Simulation summary

* hexagonal NbSi<sub>2</sub>: r2SCAN highest phonon frequency 408 cm-1, mean phonon frequency 272 cm-1, Debye temperature of the mean phonon frequency 522 K, widest phonon gap 0 cm-1, zero point energy 50.6 meV/atom, isochoric specific heat at 298 K 0.432 J/(g K) [expt.: Debye temperature 688 K (single crystal, from elastic constants by resonant ultrasound spectroscopy)]
* (100)-oriented orthorhombic BeZn<sub>2</sub>O<sub>3</sub> surface (No. 36): HSE06, as a correction to r²SCAN+rVV10 (remark: from the mean of two faces 0.3 eV apart; about 0.6 eV less on a face of like energy) surface ionisation energy by HSE06 7.62 eV, surface electron affinity by HSE06 at the most stable face 3.66 eV